Calculated properties

Task: estimate the GGA-PBEsol result for NbTa$_2$N$_3$ in #155 (+3.6% (0001) biaxial strain).
Answer: volume 11.3 Å³ per atom

Task: estimate the r²SCAN result for RbNaLi$_4$Sb$_2$ in R$\bar{3}$m.
Answer: volume 24.7 Å³ per atom

In experiments on NaHF2 (R-3m), the volume is 11.98 Å³/atom (diffraction).
Task: estimate the GGA-PBEsol result for sodium bifluoride in #166.
Answer: volume 11.9 Å³ per atom

In the lab, Ti (P63/mmc) shows a volume of 17.66 Å³/atom (diffraction).
Q: What does EAM (force field) give for Ti in Fm-3m?
A: The volume is 17.8 Å³ per atom.

As measured, AsSeI (P21/c) has a volume of 30.09 Å³/atom (diffraction).
Task: estimate the r²SCAN result for AsSeI in #31.
Answer: volume 32.5 Å³ per atom

Task: estimate the r²SCAN result for Nd3Pt3Bi4 in I-43d.
Answer: volume 25.9 Å³ per atom

Task: estimate the r²SCAN result for Ta$_2$SrNa$_2$O$_7$ in #139.
Answer: volume 13.1 Å³ per atom

Task: estimate the r2SCAN+rVV10 result for Sc2ClF5 in P2/m.
Answer: volume 17.9 Å³ per atom

Q: What does GGA-PBEsol give for half-Heusler ScNiSb in F-43m (at 5 GPa)?
A: The volume is 17.6 Å³ per atom.

Q: What does r2SCAN+rVV10 give for ScTlTe$_2$ in #194?
A: The volume is 31.5 Å³ per atom.

Q: What does PET-OMAD-S (machine-learned potential) give for MgCdS2 in P-4m2?
A: The volume is 23.6 Å³ per atom.

Q: What does GGA-PBE give for NdPtSn in Pnma?
A: The volume is 23.6 Å³ per atom.

Task: estimate the r²SCAN result for Nb$_2$YLaO$_8$ in #82.
Answer: volume 13.2 Å³ per atom

Q: What does r2SCAN+rVV10 give for Na$_6$O$_4$ in #2?
A: The volume is 13.5 Å³ per atom.

Task: estimate the r²SCAN result for Rh$_3$Mg$_2$Si in #166.
Answer: volume 15.2 Å³ per atom

Experimentally, unstrained BP (F-43m) has a volume of 11.77 Å³/atom (diffraction).
Q: What does PBE+D3(BJ) give for zinc-blende boron phosphide in #216 (-0.75% [111] uniaxial strain)?
A: The volume is 11.4 Å³ per atom.

Task: estimate the r²SCAN result for Cu$_2$ZrP$_2$ in #164.
Answer: volume 15.4 Å³ per atom

Task: estimate the PET-OMAD-S (machine-learned potential) result for ZnCdSe$_2$ in #160.
Answer: volume 25.2 Å³ per atom

Q: What does HSE give for GaInSrTe$_4$ in #23?
A: The volume is 34.7 Å³ per atom.

As measured, MnSiN2 (Pna21) has a volume of 10.83 Å³/atom (diffraction).
Task: estimate the r²SCAN result for manganese silicon nitride in #122.
Answer: volume 10.8 Å³ per atom

Experimentally, CdO (Fm-3m) at ambient pressure has a volume of 12.95 Å³/atom (diffraction).
Task: estimate the PET-OMAD-S (machine-learned potential) result for rock-salt cadmium oxide (P = 6 GPa).
Answer: volume 12.5 Å³ per atom

Task: estimate the r²SCAN result for B$_2$NAs in #115.
Answer: volume 9.6 Å³ per atom

Q: What does PET-OMAD-S (machine-learned potential) give for SnTa$_6$Sb in #200?
A: The volume is 18.0 Å³ per atom.

Task: estimate the r²SCAN result for Nd3CuAl5 intermetallic in #189.
Answer: volume 22.6 Å³ per atom

Task: estimate the r²SCAN result for Be$_{16}$Os$_6$Ni$_7$ in #225 (spin polarization neglected).
Answer: volume 9.5 Å³ per atom

Task: estimate the r²SCAN result for WTl$_4$O$_5$ in #9.
Answer: volume 23.9 Å³ per atom

Q: What does GGA-PBE give for Be$_2$LiH$_5$ in #26?
A: The volume is 9.5 Å³ per atom.

Task: estimate the r2SCAN+rVV10 result for TiSi$_2$O$_6$ in #15.
Answer: volume 13.3 Å³ per atom

Experiment gives CdTe (F-43m) a volume of 34.01 Å³/atom (diffraction).
Task: estimate the PBE+D3(BJ)+SOC result for cubic cadmium telluride.
Answer: volume 34.7 Å³ per atom

Q: What does r2SCAN+D4 give for UXeF9 in P-1?
A: The volume is 15.9 Å³ per atom.

Q: What does GGA-PBEsol give for ZrZnCu$_2$S$_4$ in #121?
A: The volume is 19.4 Å³ per atom.

Q: What does r²SCAN give for K$_2$NbO$_4$H in #8?
A: The volume is 13.5 Å³ per atom.